DFT results

| compound | symmetry | theory | result | expt. |
|---|---|---|---|---|
| PtRb₂H₆ | P6₃mc, hexagonal | HSE | calculated direct band gap 5.49 eV | - |
| TlRbCs₂Br₆ | Fm3̄m, cubic | HSE | calculated direct band gap 2.76 eV | - |
| PbBr2 | P-3m1 | HSEsol | calculated direct band gap 3.44 eV; mass density 5.54 g/cm³ | PbBr2 (Pnma): band gap 4.23 eV (from exciton spectrum), density 6.66 g/cm³ (given as specific gravity) |
| cubic rubidium magnesium fluoride | - | r2SCAN0 | calculated direct band gap 11.26 eV; mass density 4.22 g/cm³; ΔE vs. competing phases -16 meV per atom | - |
| SnP2S6 | R3 | HSE06+D3 | calculated direct band gap 2.44 eV; mass density 3.20 g/cm³; ΔE vs. competing phases -45 meV per atom | - |
| AcGaO3 | R-3c | HSE | calculated direct band gap 4.98 eV | - |
| SnNa₂Se₃ | P2₁/c, monoclinic | r2SCAN+rVV10 | calculated direct band gap 1.80 eV | - |
| alpha-germanium monosulfide | - | HSE | calculated direct band gap 1.76 eV | smallest direct gap 1.7 eV (single crystal, 20 K, photoreflectance) |
| ordered Cs₀.₅Rb₀.₅Cl | Fm3̄m, cubic | HSE | calculated direct band gap 6.60 eV | - |
| TiLaSbO₆ | P312, trigonal | r²SCAN | calculated direct band gap 3.59 eV | - |
| Nb₃YO₆ | P6̄2m, hexagonal | HSE | calculated direct band gap 2.25 eV | - |
| Cr₃O₄ (chromium(II,III) oxide) | I4₁/amd, tetragonal | r²SCAN | calculated direct band gap 1.06 eV | - |
| ScKH₂O | P4/mmm, tetragonal | r²SCAN | calculated direct band gap 1.93 eV | - |
| AlInSrAs₂ | P3̄m1, trigonal | HSE | calculated direct band gap 0.75 eV | - |
| AuCu₂PSe₄ | Pmn2₁, orthorhombic | HSE | calculated direct band gap 0.85 eV | - |
| ordered AlGe₀.₅Si₀.₅Se₃ | P1, triclinic | HSE | calculated direct band gap 2.63 eV | - |
| NHCl4 | P-1 | HSE06+D3 | calculated direct band gap 4.00 eV; mass density 2.00 g/cm³ | - |
| GaInCdTe₄ | I4̄, tetragonal | HSE | calculated direct band gap 1.79 eV | - |
| TiCs₂O₂F₂ | Cm, monoclinic | HSE | calculated direct band gap 5.14 eV | - |
| BaK₂Ge₄ | R3m, rhombohedral | r²SCAN | calculated direct band gap 1.46 eV | - |
| chalcopyrite zinc silicon phosphide | I4̄2d, tetragonal | r²SCAN | calculated direct band gap 1.55 eV | smallest direct gap 3.03 eV (80 K, thermoreflection) |
| vacancy-ordered double perovskite Cs2PtCl6 | Fm-3m | HSE | calculated direct band gap 3.42 eV | optical gap 2.16 eV (powder) |
| Cd(OH)2·H2O | P21/m | r2SCAN+rVV10 | calculated direct band gap 2.97 eV | - |
| MoLiCl₄ | P2/c, monoclinic | r2SCAN+rVV10 | calculated direct band gap 2.48 eV | - |